Simulation summary

Q: What does BEEF-vdW give for NiAsS [Pmn21]?
A: The E<sub>f</sub> is -0.31 eV per atom.

Q: What does r2SCAN meta-GGA give for Sr2InReN4 [P-1]?
A: The elastic stiffness constant C<sub>44</sub> is 32.3 GPa, the elastic stiffness constant C<sub>55</sub> is 43.3 GPa, the elastic stiffness constant C<sub>66</sub> is 28.6 GPa, the elastic stiffness constant C<sub>14</sub> is -0.3 GPa, the elastic stiffness constant C<sub>15</sub> is -7.4 GPa and the elastic stiffness constant C<sub>16</sub> is 3.6 GPa.

Q: What does r2SCAN meta-GGA give for RhYbF<sub>6</sub> [No. 225]?
A: The μ_Yb is 0.92 μ_B and the μ_Rh is 0.04 μ_B.

Q: What does r2SCAN meta-GGA give for AgHoO<sub>2</sub> [No. 166] (remark: 4f moments left out)?
A: The total magnetic moment per atom is 0.00 Bohr magnetons per atom.

Task: estimate the r2SCAN meta-GGA result for K3Pa4O12 [Im-3m].
Answer: E<sub>f</sub> -3.30 eV per atom

Task: estimate the r²SCAN with HSE06 band edges result for substitutional promethium on the lithium site (Pm<sub>Li</sub>) in LiH [No. 225].
Answer: 0–0 transition energy for hole capture starting from charge state +1 2.58 eV, reorganisation energy λ for hole capture by a centre of charge +1 0.75 eV, avg. phonon energy (h⁺ capture at q = +1) 123 meV, classical barrier height E<sub>b</sub> for nonradiative h⁺ capture at q = +1 1.10 eV, PL band maximum ħω_max for radiative capture of a VBM hole in charge state +1 1.82 eV and luminescence band width at room temperature for capture of a hole by the defect with charge +1 0.72 eV

Q: What does r²SCAN+rVV10 give for GdCl<sub>4</sub> [No. 12]?
A: The average volume per atom is 30.6 Å³ per atom.

Task: estimate the r2SCAN meta-GGA result for Co<sub>2</sub>Tb<sub>2</sub>I [No. 194].
Answer: zz component of the Co electric-field-gradient tensor in its principal axis system 3.81 ×10²¹ V/m², quadrupole asymmetry parameter for cobalt 0.00, magnitude of C<sub>Q</sub>(Co) 38.7 MHz, highest zero-field quadrupole resonance frequency of the Co nuclei 8.30 MHz, zz component of the I electric-field-gradient tensor in its principal axis system 13.8 ×10²¹ V/m² and quadrupole asymmetry parameter for iodine 0.00

As measured, Nb3Si (Pm-3m) has a volume of 18.79 Å³/atom (diffraction).
Q: What does r2SCAN meta-GGA give for Nb<sub>3</sub>Si [No. 62] (nonmagnetic calculation)?
A: The average volume per atom is 17.0 Å³ per atom.

Task: estimate the r2SCAN meta-GGA result for ZrHfSi [No. 46].
Answer: zz component of the Hf electric-field-gradient tensor in its principal axis system 7.05 ×10²¹ V/m², quadrupole asymmetry parameter for hafnium 0.68, magnitude of C<sub>Q</sub>(Hf) 575 MHz, highest zero-field quadrupole resonance frequency of the Hf nuclei 117 MHz, zz component of the Zr electric-field-gradient tensor in its principal axis system 3.17 ×10²¹ V/m² and quadrupole asymmetry parameter for zirconium 0.44

Task: estimate the r²SCAN shifted to the HSE06 gap result for Ba<sub>3</sub>In<sub>2</sub>H<sub>6</sub>P<sub>6</sub>O<sub>18</sub> [No. 148].
Answer: direct absorption edge (α = 1 μm⁻¹) 7.23 eV, computed onset energy in excess of the band gap E<sub>g</sub> 0.30 eV, direct absorption edge (α = 10 μm⁻¹) 7.57 eV, α<sub>dir</sub>(589 nm) 0.00 per μm and theoretical maximum power conversion efficiency of a 0.5 μm thick solar cell from direct absorption 0.0 %

Q: What does r2SCAN meta-GGA give for PdMg<sub>5</sub> [No. 65]?
A: The smallest magnesium–magnesium separation d<sub>min</sub> is 2.86 Å and the Mg–Pd nearest-neighbor distance is 2.86 Å.

Task: estimate the r²SCAN+rVV10 result for BeTe [No. 58].
Answer: average volume per atom 23.6 Å³ per atom

Q: What does r²SCAN+rVV10 shifted to the HSE06 gap give for Ga<sub>2</sub>Te<sub>2</sub>ICl [No. 8]?
A: The computed onset energy in excess of the band gap E<sub>g</sub> is 0.53 eV, the direct absorption edge (α = 10 μm⁻¹) is 3.26 eV, the α<sub>dir</sub>(589 nm) is 0.97 per μm and the theoretical maximum power conversion efficiency of a 0.5 μm thick solar cell from direct absorption is 14.5 %.

Task: estimate the r²SCAN+rVV10 result for BaAuSb [P-6m2].
Answer: computed E<sub>gap</sub> with SO coupling 0.00 eV

Q: What does r²SCAN+rVV10 with HSE06 band edges give for substitutional sodium on the strontium site (Na<sub>Sr</sub>) in NaCl-type SrS (under the most favorable growth conditions for the defect) (remark: further charges may be stable)?
A: The defect formation enthalpy with the Fermi energy at midgap is -0.04 eV.

Q: What does r²SCAN with HSE06 band edges give for an oxygen self-interstitial (O<sub>i</sub>) in Hf<sub>3</sub>GeO<sub>8</sub> [No. 121]?
A: The unpaired electron count at charge +2 is 0.00, the unpaired electron count at charge +1 is 1, the unpaired electron count at charge 0 is 0.00 and the unpaired electron count at charge -2 is 0.00.

Q: What does r²SCAN with the coupling to phonons give for ScO [Pmmn]?
A: The Sommerfeld coefficient γ (r2SCAN, SOC-corrected where applicable) is 1.19 mJ/(mol K²).

Task: estimate the r2SCAN meta-GGA result for Co3Al3Si4 [Im-3m].
Answer: elastic stiffness constant C<sub>11</sub> 294 GPa, elastic stiffness constant C<sub>12</sub> 93.7 GPa and elastic stiffness constant C<sub>44</sub> 43.3 GPa

Task: estimate the r2SCAN meta-GGA result for ZnRh<sub>3</sub> [No. 65].
Answer: volume-normalised absorption cross-section of a small spherical particle in water over 400–700 nm 12 μm²/μm³ and volume-normalised absorption cross-section of a small spherical particle in water over 700–1350 nm 2.0 μm²/μm³

Task: estimate the r2SCAN meta-GGA result for Ni2Sn [P63/mmc].
Answer: Ni–Sn nearest-neighbor distance 2.45 Å and smallest nickel–nickel separation d<sub>min</sub> 2.61 Å

Q: What does r2SCAN meta-GGA give for Sc<sub>6</sub>As<sub>2</sub>Se<sub>3</sub>S [No. 12]?
A: The shear modulus μ is 57.4 GPa, the Young's modulus is 142 GPa, the Poisson's ratio is 0.24, the mass density is 4.76 g/cm³, the inverse volume compressibility is 90.0 GPa and the universal anisotropy index (5G_V/G<sub>R</sub> + K<sub>V</sub>/K<sub>R</sub> − 6) is 0.62.

Task: estimate the r2SCAN meta-GGA result for AlFe<sub>4</sub>Ge [No. 12].
Answer: resistivity–mean free path product along the worst axis 12.7 ×10⁻¹⁶ Ω m² and degree of transport spin polarisation 44 %

Task: estimate the LAK result for Al<sub>2</sub>AsP [No. 164] (superlattice period 2 + 2).
Answer: E<sub>f</sub> -0.24 eV per atom

Task: estimate the r²SCAN+rVV10 result for Ga<sub>8</sub>Te<sub>7</sub>Se<sub>5</sub> [No. 1].
Answer: total magnetic moment per atom 0.00 Bohr magnetons per atom

Q: What does r2SCAN meta-GGA give for the Y<sub>6</sub>S<sub>5</sub> (001) surface [No. 12] (2 S termination above 3 Y and, on the other side, 3 Y termination above 3 S)?
A: The mean E<sub>surf</sub> is 1.20 J/m2 and the mean direction-averaged surface stress (tensile positive) is 0.5 N/m.

Q: What does r2SCAN meta-GGA give for Bi<sub>3</sub>Rh<sub>2</sub> [No. 167]?
A: The imaginary part of the interband dielectric function at 0.5 eV is 96, the imaginary part of the interband dielectric function at 0.75 eV is 59, the imaginary part of the interband dielectric function at 1 eV is 41, the imaginary part of the interband dielectric function at 1.25 eV is 40, the imaginary part of the interband dielectric function at 1.5 eV is 30 and the imaginary part of the interband dielectric function at 2 eV is 21.

Task: estimate the r2SCAN meta-GGA result for ZnBa<sub>3</sub>Si<sub>2</sub> [No. 14].
Answer: E<sub>f</sub> -0.42 eV per atom

Task: estimate the r2SCAN meta-GGA result for HfCaAsP [No. 160].
Answer: zz component of the Ca electric-field-gradient tensor in its principal axis system -0.16 ×10²¹ V/m², quadrupole asymmetry parameter for calcium 0.00, magnitude of C<sub>Q</sub>(Ca) 0.162 MHz, highest zero-field quadrupole resonance frequency of the Ca nuclei 0.035 MHz, zz component of the Hf electric-field-gradient tensor in its principal axis system -4.29 ×10²¹ V/m² and quadrupole asymmetry parameter for hafnium 0.00

Q: What does r²SCAN+rVV10 give for Mg(0001) on a Ta<sub>3</sub>S<sub>2</sub>(010) substrate?
A: The interfacial work of separation is 0.64 J/m2, the minimum distance across the interface d<sub>min</sub> is 2.43 Å and the V<sub>CPD</sub> is -1.09 eV.

Task: estimate the r2SCAN meta-GGA result for HoZn3 [Pnma].
Answer: phonon energy at which the cumulative resistivity at 77 K reaches 50% of its total 10 meV

Q: What does r2SCAN meta-GGA give for GaTa<sub>4</sub>GeC<sub>2</sub> [No. 187]?
A: The Re(ε) at 633 nm is 1.1 and the imaginary part of the dielectric constant at a wavelength of 633 nm is 18.